First-principles data

Task: estimate the PBE+D3(BJ) result for TaWS2Se2 in Pm.
Answer: atomic volume 19.3 Å3/atom

Q: What does GGA-PBEsol give for Ta2Si in I4/mcm (at 8 GPa)?
A: The resistivity ρ at 300 K is 33.9 uOhm cm.
Experimentally, Ta2Si (I4/mcm) at ambient pressure has a resistivity of 124 μΩ cm (293 K).

Task: estimate the GFN1-xTB (tight binding) result for anatase TiO2 in I41/amd.
Answer: frequency of the lowest Γ-point optical mode (negative values denote imaginary frequencies) -75.57 1/cm

Task: estimate the GGA-PBEsol result for BiPbZr6 in Pm-3.
Answer: crystal density 9.03 g/cm3 and D(EF) 1.51 per eV per atom

Task: estimate the r²SCAN result for Ti2ON in R-3m.
Answer: magnetization M 0.00 Bohr magnetons per atom

Task: estimate the r²SCAN result for CaRh2P2 in I4/mmm.
Answer: atomic volume 15.6 Å3/atom

Task: estimate the r²SCAN result for Ti2CN in I41/amd (spin-paired calculation).
Answer: shear modulus of elasticity 213 GPa and E-modulus 510 GPa
In experiments on Ti2CN (alloy, Fm-3m), the Young's modulus is 430 GPa (sound velocity).

Task: estimate the r²SCAN result for Zr2VO9P in Aem2.
Answer: atomic volume 14.0 Å3/atom

Task: estimate the optB88-vdW result for YRbS2 in R-3m.
Answer: computed E_gap 2.22 eV
As measured, YRbS2 (R-3m) has a band gap of 4.04 eV (doped, band edge in photoluminescence excitation).

Q: What does GGA-PBE give for the (112) surface of La2As in I4/mmm?
A: The work function Φ is 2.78 eV.

Task: estimate the r²SCAN result for Ba3PBr3 in P21/m.
Answer: magnetization M 0.00 Bohr magnetons per atom

Q: What does r²SCAN+U give for Tc2CoSrO6 in R3?
A: The atomic volume is 11.6 Å3/atom.

Q: What does r²SCAN give for L21 InPd2Sc?
A: The lowest principal value of ρe-ph at room temperature from the r2SCAN functional is 16.92 uOhm cm, the resistivity ratio of the least conductive to the most conductive direction at the r2SCAN level is 1, the phonon-limited resistivity at 77 K from the Ziman formula (r2SCAN) is 3.62 uOhm cm, the temperature coefficient of resistivity (TCR) due to electron-phonon scattering at room temperature, calculated with r2SCAN is 0.344 % per K, the Drude mean free time of electrons at room temperature from the r2SCAN functional is 8.3 fs and the unscreened plasma frequency ωp from the r²SCAN functional is 5.90 eV.

Q: What does GGA-PBE give for BiRhSm in F-43m?
A: The atomic volume is 25.7 Å3/atom.

Task: estimate the PET-OMat-S (machine-learned potential) result for AlSrSiH in P3m1 ((0001) in-plane biaxial strain of -1.5%).
Answer: atomic volume 18.8 Å3/atom

Q: What does a switching path (energies and Berry phases in r²SCAN) give for LiSbSiO5 in Cc?
A: The intrinsic ferroelectric switching field Esw is 2.6 MV/cm.

Task: estimate the GGA-PBE result for β′-ZnCu (remark: without LO-TO splitting).
Answer: highest-frequency Γ mode without LO–TO splitting 195 1/cm

Q: What does PBE+D3(BJ) give for an atomically thin sheet of Pt3Se4S2 in R3 (number of layers: 2)?
A: The mean nearest-neighbor separation is 2.459 angstrom, the out-of-plane distance between the outermost atoms is 7.605 angstrom and the average layer-to-layer distance is 4.930 angstrom.

Q: What does PBE0@PBE give for ordered In0.25Ga0.75Se in P3m1 (uniaxial strain ∥ [11-20]: -0.75%)?
A: The computed E_gap is 1.98 eV.

Task: estimate the VASP (PBEsol) result for hexagonal 4H-SiC with Ga at a doping level of 10^20 cm⁻³ (growth conditions: 1400 °C, anion share 1) (remark: in holes, at the solubility limit).
Answer: base-10 logarithm of the doping limit per cm³ 17.89

Q: What does our DFT code (r²SCAN) give for GaN grown in a hydrogen ambient (10^0 bar, 1050 °C, anion share 1) with Mg at a doping level of 10^15.3 cm⁻³ and given a post-growth anneal at 1050 °C (remark: hydrogen from H2 or its compound with the anion, whichever gives it the lower chemical potential)?
A: The Fermi energy at room temperature is 0.282 eV and the acceptor ionization energy is 0.218 eV.

Task: estimate the r²SCAN+U result for TiMnF7 in C2/c.
Answer: crystal density 3.01 g/cm3

Task: estimate the r²SCAN result for Cr2BiAgO6 in R3.
Answer: maximum local magnetic moment 1.98 μB, saturation magnetization 0.42 T, absolute value of the spin polarization at EF 100 % and energy by which FM order is favored over the best competing order 39 meV per magnetic atom

Task: estimate the G₀W₀@r²SCAN result for NaBF4 in I-42m.
Answer: minimum over k of Ec(k) − Ev(k) in r2SCAN-based G0W0 14.46 eV and offset of the smallest direct gap above the band gap in G0W0 starting from r2SCAN 0.65 eV